First-principles data

r2SCAN run on TlCoFeAs₂ in P4/nmm finished: formation energy per atom = -0.1 eV/atom
r2SCAN+D4 run on SbSeI (antimony selenide iodide) in P3m1 finished: formation energy per atom = -0.3 eV/atom; vs experiment: SbSeI (Pnma): formation enthalpy = -0.2671 eV/atom (powder, 298 K, electromotive force)
r2SCAN run on Sr3N in P63/mcm finished: root mean square Fermi velocity = 4.29 10⁵ m/s, plasma energy ratio ħω_p(highest)/ħω_p(middle) from the r2SCAN meta-GGA = 1.2
r2SCAN run on MnYLa₂O₆ in P2₁/c finished: mass density = 6.16 g/cm3, energy relative to competing phases = 35 meV/atom, cohesive energy = 6.58 eV/atom
r2SCAN+rVV10 run on In₂CaSb₂ in P6₃/mmc finished: V/N = 32 Å3/atom
r2SCAN run on AuRa in P6₃/mmc finished: energy relative to competing phases = 30 meV/atom, electronic density of states at the Fermi level N(E_F) = 0.53 per eV per atom
r2SCAN+rVV10 run on SnNb₂Sb₃ in Cm finished: V/N = 23 Å3/atom
DD-r2SCANH with spin-orbit coupling run on rock salt strontium monotelluride in Fm-3m finished: lowest direct band-to-band transition energy minus band gap in DD-r2SCANH = 0.86 eV
PBEsol run on InOF (indium oxide fluoride) in R-3m finished: V/N = 12 Å3/atom; vs experiment: InOF (Fddd): volume = 12.48 Å³/atom (diffraction)
HSE06 run on Te₃Cl₂ (tritellurium dichloride) in P2₁/c finished: calculated VBM–CBM gap = 1.1 eV; vs experiment: optical gap = 1.52 eV (single crystal, 300 K, allowed transition, optical absorption)
r2SCAN run on CsCl-type AgBr in Pm-3m finished: static dielectric constant κ = 57; vs experiment: AgBr (bromirite, Fm-3m): static permittivity = 12.4
PET-OMat-S (machine-learned potential) run on RbYS2 in R-3m, -1% biaxial strain in the (0001) plane finished: E_strain = 1.630 meV/atom, mean in-plane stress σ_∥ (positive = tensile) = -0.956 GPa
r2SCAN run on Bi₃Ba₄NaO₁₂ in Im-3m finished: mass density = 7.36 g/cm3, energy relative to competing phases = -35 meV/atom, cohesive energy = 4.50 eV/atom
r2SCAN+rVV10 run on InMg₂LiTe₃ in P3m1 finished: magnetization M = 0.0 μB/atom
PBE run on PtCuAg in F-43m finished: formation energy per atom = 0.2 eV/atom
r2SCAN run on Ti₄ScS₅ in P-6m2 finished: V/N = 15 Å3/atom
r2SCAN run on UYB₈ in Cmmm finished: formation energy per atom = -0.6 eV/atom
PBEsol run on tetragonal hafnium dioxide, [001], [100] shear strain component = +3% finished: mean clamped-ion dielectric constant = 5.126; vs experiment: unstrained HfO2 (phase not stated): electronic permittivity = 4 (from refractive index squared)
r2SCAN run on δ′-niobium mononitride in P6₃/mmc finished: phonon-limited resistivity at room temperature along the most conductive direction (r2SCAN) = 15.24 μΩ-cm
r2SCAN run on Be₃Cu₂Y in P6/mmm finished: formation energy per atom = -0.2 eV/atom
MACE-MPA-0 (machine-learned potential) run on ordered Hf₀.₂₅Zr₀.₇₅O₂ in I4/mmm finished: formation energy per atom = -3.5 eV/atom
revPBE run on half-Heusler PtTiGe in F-43m, Ir dopant on a Pt site, substitution level 1/8 (remark: doubtful) finished: total spin moment per cell = 0.371 μB, largest local spin magnetic moment μ_spin = 0.041 μB
r2SCAN run on CdSc2Se4 in Fd-3m finished: calculated VBM–CBM gap = 0.9 eV
r2SCAN run on PaLuBa₂O₆ in Fm-3m (remark: without LO-TO splitting) finished: highest phonon wavenumber at q = 0 (without LO–TO splitting) = 783 cm^-1
r2SCAN run on L12 Pd₃Ti, -0.8% strain applied along the [001] axis finished: average Fermi velocity = 2.696 10⁵ m/s, free-carrier plasma energy averaged over all directions = 2.677 eV, ħω_p,ab = 2.695 eV, Drude plasma frequency for light polarized along c = 2.641 eV, orientation-averaged ρλ product = 31.62 10⁻¹⁶ Ω m², ρλ perpendicular to the c-axis = 31.92 10⁻¹⁶ Ω m²
PBEsol with the coupling to phonons run on Zr4RhCu in P4/nbm finished: electronic heat capacity coefficient γ_el = 18.51 mJ/(mol K²)
r2SCAN run on ZrTl₆Si₂F₁₈ in P-31m finished: magnetization M = 0.0 μB/atom
r2SCANh run on TiPb₂GeO₆ in P4mm finished: calculated min. direct gap = 3.09 eV, mass density = 8.08 g/cm3, energy relative to competing phases = 56 meV/atom
r2SCAN run on In₂NiEr in Cmcm (remark: 4f moments left out) finished: magnetization M = 0.0 μB/atom
PBE+D3 run on beta-brass (ZnCu) in Pm-3m, at 8 GPa finished: density of electronic states g(E) within roughly 0.2 eV on either side of the Fermi level = 0.235 states/eV per atom, average Fermi velocity = 13.73 10⁵ m/s
LDA run on Al₈Cu₃Rh in C2, (001) plane strained biaxially by +2.4%, remaining dimensions unchanged finished: density of electronic states g(E) within roughly 0.4 eV on either side of the Fermi level = 0.376 states/eV per atom, E_strain = 12.95 meV/atom, mean in-plane stress σ_∥ (positive = tensile) = 5.740 GPa
PBE run on Rh₂CsAs₂ in I4/mmm finished: mass density = 6.62 g/cm3, energy relative to competing phases = -170 meV/atom, cohesive energy = 4.24 eV/atom, electronic density of states at the Fermi level N(E_F) = 0.32 per eV per atom